{"formula": "BiI₂Br", "sg": "Imm2", "xc": "r2SCAN", "D_calc [g cm⁻³]": 5.20, "E_hull (compound itself excluded from the hull) [meV per atom]": 46, "cohesive energy [eV/atom]": 2.12}
{"formula": "HfNb₂N₃", "sg": "I4/mmm", "xc": "PBEsol", "D_calc [g cm⁻³]": 10.38, "mean nearest-neighbor separation [angstrom]": 2.172, "lattice constant a [angstrom]": 3.120, "lattice parameter c [angstrom]": 13.36, "mean bond length between the Nb site and its 6 nearest neighbours [angstrom]": 2.227}
{"formula": "BaScInBr₆", "sg": "P2₁", "xc": "r²SCAN+rVV10", "ΔHf [eV/atom]": -1.89}
{"formula": "Mg₂PtGe", "sg": "P6₃/mmc", "xc": "r²SCAN, for the best-conducting or the mean polarisation", "energy of the lowest-lying plasmon mode for the most conducting or the mean polarization [eV]": 15.06}
{"formula": "KBaScF6", "sg": "Imm2", "xc": "r2SCAN", "D_calc [g cm⁻³]": 3.95, "E_hull (compound itself excluded from the hull) [meV per atom]": 110, "cohesive energy [eV/atom]": 5.26}
{"formula": "Hf2SSe3", "sg": "P3m1", "case": "-1% biaxial strain in the (0001) plane", "expt.": "unstrained Hf2SSe3 (alloy, P-3m1): band gap = 1.35 eV (300 K, optical absorption edge)", "xc": "LDA (VWN)", "remark": "doubtful: the gap is so narrow that the bands may be crossed or inverted", "calculated minimum direct band gap [eV]": 1.086}
{"formula": "B2 PdCu", "sg": "Pm3̄m", "case": "uniaxial strain ∥ [110]: -1%", "xc": "LDA", "average Fermi velocity [10⁵ m/s]": 3.701, "energy relative to the unstrained structure [meV per atom]": 0.590, "uniaxial stress (tension positive) [GPa]": -1.328}
{"formula": "K₂CoIO₆", "sg": "I4/mmm", "xc": "HSE06", "calculated smallest valence-to-conduction band separation at the same k-point [eV]": 1.87}